Computed values

| compound | symmetry | system | theory | remark | result | experimental value |
|---|---|---|---|---|---|---|
| SnB2O3F2 | P31m | V(O), at the defect's most favorable μ limit | r2SCAN+rVV10 with HSE06 band edges | further charges may be stable | ΔH_f (E_F = E_VBM + E_g/2) 3.04 eV | - |
| Cu(110) on top of Lu2O3(110) | - | - | r2SCAN+rVV10 with HSE06 band edges | this method failed a lab check: a barrier's change between two metals on one substrate | Schottky barrier height for electrons 2.09 eV; Schottky barrier height for holes 3.63 eV | - |
| LaYRu | I4mm | - | r2SCAN+rVV10 | - | V/N 27 Å³/atom | - |
| RhPd3Sn4 | Pm | - | r2SCAN meta-GGA | metallic, and in good metals electrons carry most of the heat | B/G 2.82; speed of longitudinal sound waves 4.25 km/s; v_t 2.09 km/s; Debye sound velocity v_D 2.34 km/s; Debye temperature 261 K; κ_min 0.65 W m-1 K-1 | - |
| NbFe2In | Fm-3m | - | r2SCAN meta-GGA | doubtful: a missing or small moment may come from starting with too little spin, or none | theoretical direct gap E_g,dir 0.302 eV | - |
| BaIr2O5 | P-1 | - | r2SCAN meta-GGA | - | energy above the convex hull of competing phases 57 meV atom⁻¹ | - |
| RbBrF2 | R-3m | - | vdW-DF-cx | - | c44 -2.65 GPa | - |
| 4H-Ag | - | +1% (0001) biaxial strain | optB88-vdW | - | V/N 18 Å³/atom | unstrained Ag (P63/mmc): volume 18.04 Å³/atom (diffraction) |
| Ca2SiSe4 | Ama2 | - | r2SCAN+rVV10 shifted to the HSE06 gap | - | long-wavelength index of refraction 2.37; high-frequency dielectric constant ε_∞ 5.64; 589 nm refractive index 2.50; long-wavelength birefringence 0.049; optical birefringence at 589 nm 0.054; Abbe number V_d 15 | - |
| C4H2ClF6N3O | P-1 | - | r2SCAN+rVV10 | - | V/N 12 Å³/atom | volume 13.20 Å³/atom (296 K, diffraction) |
| La3CoAg | C2/m | - | r2SCAN meta-GGA | - | cobalt electric field gradient (V_zz) -4.40 ×10²¹ V/m²; electric field gradient asymmetry η at the cobalt nucleus 0.93; Co quadrupolar coupling constant C_Q (absolute value) 44.7 MHz; Co NQR frequency ν_NQR (highest line) 8.68 MHz; silver electric field gradient (V_zz) -7.48 ×10²¹ V/m²; electric field gradient asymmetry η at the silver nucleus 0.08 | - |
| VCrRh6 | P4/mmm | - | r2SCAN meta-GGA | - | V/N 14 Å³/atom | - |
| SmBi2O4Cl | P4/mmm | at 600 K | r2SCAN meta-GGA | - | lattice thermal conductivity (κ_l) along [100] 4.2 W m-1 K-1; κ_L,b 4.2 W m-1 K-1; lattice thermal conductivity along the c axis 0.66 W m-1 K-1 | - |
| anatase TiO2 | I41/amd | (Mg(Ti) + Mg(Ti)) complex | HSE06 hybrid DFT | the host may rearrange around Mg_Ti–Mg_Ti(0); another spin is within 0.1 eV | net spin moment at charge 0 2 μ_B | - |
| K3OI | Pm-3m, no. 221 | Tm-for-K substitution, under the most favorable growth conditions for the defect | r2SCAN+rVV10 with HSE06 band edges | further charges may be stable | formation energy at the VBM for charge state +2 1.51 eV; formation energy at the VBM for charge state +1 3.06 eV; formation energy at the VBM for charge state 0 4.91 eV | - |
| Hf4CuSi3 | Pmm2 | - | r2SCAN meta-GGA | - | DOS(E_F) 0.48 per eV per atom | - |
| Ru5PdAl6 | Immm | - | r2SCAN meta-GGA | - | real part of the dielectric function at 633 nm 1.2; imaginary permittivity ε″ at 633 nm 7.2 | - |
| LiFe2F6 | P42nm | - | r2SCAN+U | - | elastic modulus c11 111 GPa; elastic modulus c12 74.9 GPa; elastic modulus c13 53.6 GPa; elastic modulus c33 130 GPa; elastic modulus c44 32.0 GPa; elastic modulus c66 70.7 GPa | - |
| Ho5Bi3 | Pnma | - | r2SCAN+rVV10 | - | d_NN(Ho–Bi) 3.06 Å | - |
| Cu2InBS4 | I-4 | - | r2SCAN meta-GGA | - | dE_g/dP 58.9 meV/GPa; theoretical volume deformation potential of the band gap a_V -5.42 eV; theoretical volume deformation potential of the minimum direct band gap -4.68 eV; B 92.0 GPa | - |
| LaOTeS2 | P4/nmm | - | r2SCAN meta-GGA | - | width of the hyperbolic region 2.43 eV; average interband contribution to Im(ε) in the 800–2500 nm range 3.3 | - |
| Li2BiTaO6 | P2221 | - | r2SCAN+rVV10 | - | theoretical smallest direct gap 1.91 eV | - |
| Tl3Cu2F7 | I4/mmm | - | r2SCAN meta-GGA | - | DOS at the Fermi level (SOC included) 0.15 per eV per atom | - |
| YAlSi | P-6m2 | - | r2SCAN meta-GGA | - | Bader volume averaged over Y sites 16.4 Å^3; Bader volume averaged over Al sites 12.3 Å^3; Bader volume averaged over Si sites 31.6 Å^3 | - |